Li2TiF6 in P-31m by HSE06 hybrid DFT -> volume 10.3 A^3/atom; vs experiment: Li2TiF6 (P42/mnm): volume = 10.64 Å³/atom (diffraction)
Al8PtCoMo2 in R3, rhombohedral, -4.5% biaxial strain parallel to (10-10), zero out-of-plane strain by r2SCAN meta-GGA -> average nearest-neighbor distance 2.506 Å, shortest Al nearest-neighbour distance 2.425 Å, d_max from Al to its first coordination shell 2.914 Å
AlBaSi in P-6m2, hexagonal, (10-11) face by r2SCAN meta-GGA -> E_surf 0.67 J/m2
hydrogen chloride in Pnma, orthorhombic, at a pressure of 6 GPa by r²SCAN+D3(BJ) -> reciprocal of the direction-averaged inverse hole effective mass 1.002 m0
alpha-potassium erbium tungstate, absolute temperature 300 K by r2SCAN meta-GGA -> median heat-carrier MFP 14 nm, median heat-carrier speed 2.3 km/s, thermal-conductivity-weighted median phonon lifetime 6.0 ps
Sn15TiTe16 in Im-3m, cubic, (21-31) face by r²SCAN+rVV10 -> E_surf 0.41 J/m2
GaSi3 in P-3m1, trigonal, without spin polarization by r2SCAN meta-GGA -> calculated density 3.20 g/cm^3, E_coh 4.18 eV per atom, N(E_F) 0.074 per eV per atom
TiN (001)/tugarinovite-type MoO2 (010) stack by r²SCAN+rVV10 (remark: this method failed its lab check) -> work of interfacial separation per unit area 1.55 J/m2, W_ad (capped at 2γ_metal) 1.55 J/m2, equilibrium contact angle 98 degrees